crystal; space group; system; functional; remark; result; experiment
SrLaPd2Sb2; P-3m1; -; HSE06; -; minimum optical phonon frequency ω_min at the Γ point (imaginary modes negative) 52.50 cm^-1; -
Mg3Sc4S8; C2/m; -; r2SCAN; -; "R(450 nm) 18 %; R(550 nm) 11 %; R(633 nm) 8 %; R(650 nm) 8 %"; -
Ti4Pd3Zn2; P-3m1; -; r2SCAN; -; EFG tensor eigenvalue V_zz for Zn -0.01 ×10²¹ V/m²; -
orthorhombic Al₃InZn₂Zr₂; Fmmm, no. 69; -; PET-OMat-S (machine-learned potential); -; E_f -0.40 eV per atom; -
rhombohedral Fe₉HfTi₂; R3̄m, no. 166; -; r2SCAN; -; "average Bader charge of Hf 1.60 e; average Bader charge of Ti 1.29 e; average Bader charge of Fe -0.46 e"; -
LiMgAl3H12; P21/c; -; r2SCAN; -; "EFG tensor eigenvalue V_zz for Li 0.045 ×10²¹ V/m²; asymmetry parameter η of the Li EFG tensor 0.54; abs(C_Q) for Li 0.044 MHz; position of the highest-frequency peak in the lithium NQR spectrum 0.023 MHz; EFG tensor eigenvalue V_zz for Mg 0.21 ×10²¹ V/m²; asymmetry parameter η of the Mg EFG tensor 0.12"; -
polar orthorhombic HfO₂; -; In interstitial migration, 1+ charge state; r2SCAN; this method missed its lab check; migration energy barrier in the [0 0 1] direction 1.31 eV; -
Sb (011̄2)/ML WSSe (Se side down) junction; -; -; r2SCAN+rVV10; -; "unrelaxed work of separation W_sep 0.341 J/m2; WF of the contact 4.295 eV; vacuum level shift on adding the 2D layer 0.652 eV"; -
tetragonal Al₄ScY₅; P4/mmm, no. 123; -; r2SCAN; -; "μ_0M 0.10 T; spin polarization at the Fermi level 32 %"; -
orthorhombic Au₅K₃Tl; Imma, no. 74; -; r2SCAN; -; E_f -0.34 eV per atom; -
WSb2O6; P-1; -; r2SCAN; -; "shear modulus μ 35.5 GPa; E 87.4 GPa; Poisson's ratio ν 0.23; mass per unit volume 6.77 g cm⁻³; bulk modulus under hydrostatic loading 53.7 GPa; universal elastic anisotropy (A_U) 0.55"; WSb2O6 (tungstibite, P21212): density 6.9 g/cm³ (single crystal)
scheelite-type O₄PbW; -; -; vdW-DF-cx; -; computed band gap E_g 3.19 eV; optical gap 4.3 eV (exciton peak from polarized reflectivity)
amorphous indium hafnium silicon oxide (In₀.₆₄Hf₀.₁₉Si₀.₁₇O₁.₆₈); -; -; r2SCAN+rVV10; "a learned potential made the glass; this method failed its lab check; its conductivities tend to be low"; k_AF (T = 600 K) 0.790 W/(m·K); -
6H-SeZn (213̄0) surface; P6₃mc, no. 186; terminated by half a layer of SeZn, with SeZn beneath, from the bulk band edges; r2SCAN; -; surface ionization energy 5.95 eV; SeZn (phase not stated): surface ionisation energy 6.82 eV (photothreshold)
tetragonal GeSeTh; I4/mmm, no. 139; -; PBEsol + spin-orbit coupling; -; "superconducting T_c for a Coulomb pseudopotential of 0.10 1.0 K; superconducting T_c for a Coulomb pseudopotential of 0.16 0.26 K"; -
tetragonal TiV₃; P4/nmm, no. 129; -; r2SCAN; -; bulk modulus B 123 GPa; -